{"compound": "ordered Ta2.5Nb2.5Mo", "space_group": "C2/m, #12", "method": "r2SCAN", "calculated energy gap [eV]": 0.00}
{"compound": "Sr2Zn2Sb3", "space_group": "C2/m, #12", "method": "HSE06", "calculated energy gap [eV]": 0.39}
{"compound": "Ag2SnTe3", "space_group": "Cc", "method": "HSE06", "calculated energy gap [eV]": 0.41, "lab value": "Ag2SnTe3 (phase not stated): band gap = 0.08 eV (electrical)"}
{"compound": "YAlCO", "space_group": "P6_3mc, #186", "method": "HSE06", "calculated energy gap [eV]": 2.24}
{"compound": "Cs2AgIrF6", "space_group": "Fm-3m", "method": "HSE06", "calculated energy gap [eV]": 3.58}
{"compound": "Hg3AsSe4Br", "space_group": "P63mc", "method": "r2SCAN+rVV10", "calculated energy gap [eV]": 1.43, "lab value": "optical gap = 2.1 eV (taken as an indirect gap, at an unstated temperature, from a Tauc plot of absorption, on a single crystal)"}
{"compound": "Pt2AuIn", "space_group": "Pmmm, #47", "method": "HSE06", "calculated energy gap [eV]": 0.00}
{"compound": "orthorhombic EuCrO3", "method": "r2SCAN+U", "calculated energy gap [eV]": 0.00}
{"compound": "Ce2PuS6", "space_group": "Immm, #71", "method": "r2SCAN", "calculated energy gap [eV]": 0.57}
{"compound": "TlLiHgTe2", "space_group": "I-4m2, #119", "method": "HSE06", "calculated energy gap [eV]": 1.32}
{"compound": "RaCuTe2O7", "space_group": "Ama2, #40", "method": "HSE06", "calculated energy gap [eV]": 3.63}
{"compound": "Pd2Ge2TeSe", "space_group": "P2_1, #4", "method": "HSE12", "calculated energy gap [eV]": 0.00}